Simulation summary

DFT (r2SCAN) predicts that CaSb2O(PO4)2 (space group Pnma) has an energy above the ground-state hull of 105 meV/atom, an E_coh of 5.02 eV/atom, a calculated density of 4.27 g/cm3 and a formation enthalpy with spin-orbit coupling of -2.186 eV/atom.
r²SCAN+U+rVV10 predicts that Rb2MnHCl6 (space group I4/mmm) has an energy above the ground-state hull of 28 meV/atom and a calculated density of 2.98 g/cm3.
DFT (r2SCAN) gives Cd2Ge3O8 (space group C2/m) an energy above the ground-state hull of 0.0 meV/atom, an E_coh of 4.50 eV/atom and a calculated density of 6.41 g/cm3.
r²SCAN+rVV10 predicts that spinel Dy2CdS4 (remark: 4f levels left out) has an energy above the ground-state hull of 16 meV/atom and a calculated density of 5.36 g/cm3. Experiment gives it a density of 5.28 g/cm³ (spinel, calculated from lattice parameter).
DFT (r2SCAN) predicts that CsK3Sb2O5 (space group Cm) has an energy above the ground-state hull of 22 meV/atom, an E_coh of 3.70 eV/atom, a calculated density of 3.81 g/cm3 and a formation enthalpy with spin-orbit coupling of -1.646 eV/atom.
DFT (r2SCAN) predicts that NaLiMgO2 (space group P3m1) has an energy above the ground-state hull of 37 meV/atom, an E_coh of 4.16 eV/atom and a calculated density of 2.64 g/cm3.
r²SCAN+rVV10 predicts that Tl6MnTaS8 (space group P-43m) has an energy above the ground-state hull of 46 meV/atom, an E_coh of 3.78 eV/atom, a calculated density of 6.59 g/cm3 and a formation enthalpy with spin-orbit coupling of -0.562 eV/atom.
r²SCAN+rVV10 gives tetradymite-type Bi2Te2Se an energy above the ground-state hull of 0.0 meV/atom, an E_coh of 2.91 eV/atom, a calculated density of 7.56 g/cm3 and a formation enthalpy with spin-orbit coupling of -0.261 eV/atom. In the lab, it shows a density of 8.08 g/cm³ (kawazulite, calculated from X-ray cell) and a formation enthalpy of -101.6 kJ/mol, or -0.2106 eV/atom (powder, 298 K, EMF of concentration cells).
r²SCAN+rVV10 gives C15H15Cl2N5OPd (space group P-1) an energy above the ground-state hull of 260 meV/atom, an E_coh of 4.85 eV/atom and a calculated density of 1.84 g/cm3.
r²SCAN+rVV10 gives Rb2NaSbCl6 (space group Fm-3m) an energy above the ground-state hull of 29 meV/atom, an E_coh of 3.15 eV/atom, a calculated density of 2.96 g/cm3 and a formation enthalpy with spin-orbit coupling of -1.797 eV/atom.
DFT (r2SCAN) predicts that ErVO4 (erbium orthovanadate) (space group I41/a) (remark: 4f levels left out) has an energy above the ground-state hull of 22 meV/atom and a calculated density of 6.81 g/cm3.
r²SCAN+rVV10 predicts that Cs4RbCl5 (space group I4/mmm) has an energy above the ground-state hull of 38 meV/atom, an E_coh of 3.34 eV/atom and a calculated density of 3.27 g/cm3.